{"compound": "Ca2HfZrSbP3", "space_group": "No. 6", "system": "(001) plane strained biaxially by +0.5%", "method": "PET-MAD-S 1.6 (machine-learned potential)", "lowest zone-centre optic mode frequency (negative when imaginary) [1/cm]": 69.68}
{"compound": "amorphous As40S35Te25", "method": "r2SCAN+rVV10", "remark": "a learned potential made the glass; this method failed its lab check; its conductivities tend to be low", "thermal conductivity at 600 K from Allen-Feldman theory [W/(m·K)]": 0.145}
{"compound": "GaAl2P3", "space_group": "P3m1", "method": "r²SCAN", "volume [Å^3/atom]": 20}
{"compound": "MgSnSe3", "space_group": "No. 148", "method": "MS-PBEl", "volume [Å^3/atom]": 25}
{"compound": "Mo0.881Cr0.119Si2", "space_group": "No. 180", "system": "random alloy", "method": "r²SCAN", "volume [Å^3/atom]": 13}
{"compound": "Cs4GaBr7", "space_group": "C2", "method": "r2SCAN+rVV10 shifted to the HSE06 gap", "principal refractive index at 589 nm (axis inclined 57° to c)": 1.74, "refractive index along the b axis at 589 nm": 1.75, "refractive index for 589 nm light polarised at an angle of 27° to the a-axis": 1.76}
{"compound": "RbYO2", "space_group": "No. 166", "system": "substitutional magnesium on the yttrium site", "method": "r2SCAN with HSE06 band edges", "trap level Et − Ev (0/-1) [eV]": 1.25, "trap depth Ec − Et (0/-1) [eV]": 3.91}
{"compound": "KO3", "space_group": "No. 140", "method": "HSE06", "optical permittivity ε_opt": 2.24, "real part of the refractive index": 1.50, "optical birefringence": 0.198, "reflectivity below the band gap": 0.039, "high-frequency polarizability α∞ [Å³ per formula unit]": 4.57}
{"compound": "SrCaPI", "space_group": "No. 160", "method": "r²SCAN", "lowest zone-centre optic mode frequency (negative when imaginary) [1/cm]": 63.45, "average κL at 300 K [W/(m·K)]": 2.197, "300 K lattice thermal conductivity (LTC) transverse to the c axis [W/(m·K)]": 2.633, "phonon thermal conductivity along the c-axis at 300 K [W/(m·K)]": 1.326, "average lattice thermal conductivity of the isotopically pure crystal at 300 K [W/(m·K)]": 2.206}
{"compound": "Rh2O3(II)-type Ga2O3", "method": "PET-OMat-S+D3(BJ) (machine-learned potential)", "volume [Å^3/atom]": 10, "lab value": "Ga2O3 (C2/m): volume 10.44 Å³/atom (273 K, diffraction)"}
{"compound": "Cu2HgSiTeS3", "space_group": "Cm", "system": "Si vacancy, in the growth that favours it most", "method": "r2SCAN with HSE06 band edges", "E_form at the VBM (q = +2) [eV]": 1.97, "E_form at the VBM (q = -4) [eV]": 6.97}
{"compound": "GdTiO3", "space_group": "Pnma", "system": "Gd migration by the vacancy mechanism, charge: 3, path: the easiest", "method": "r2SCAN+U on a learned potential's paths", "Em [eV]": 3.08}
{"compound": "Nb12RuAl3", "space_group": "Pmmm", "method": "r²SCAN", "hyperbolic window width [eV]": 0.00, "absorptive part ε2 of the interband dielectric function averaged from 800 to 2500 nm": 65}
{"compound": "Y2AlSn2", "space_group": "No. 71", "method": "PET-OMat-S (machine-learned potential)", "volume [Å^3/atom]": 26}
{"compound": "Cu3Ag", "space_group": "No. 129", "method": "r²SCAN", "ħΩ_p [eV]": 8.6, "root-mean-square Fermi velocity [×10⁶ m/s]": 1.15, "ħω_ln [meV]": 14, "Allen–Dynes root-mean-square phonon frequency ω2 [meV]": 17, "Eliashberg function moment 2∫ω α²F(ω) dω [meV²]": 47, "λ-weighted median phonon energy [meV]": 15}
{"compound": "ZrF4", "space_group": "P21/c", "system": "interstitial Li, in the growth that favours it most", "method": "r2SCAN with HSE06 band edges", "remark": "further charges may be stable", "E_form at the VBM (q = +1) [eV]": -6.59, "E_form at the VBM (q = 0) [eV]": -0.07}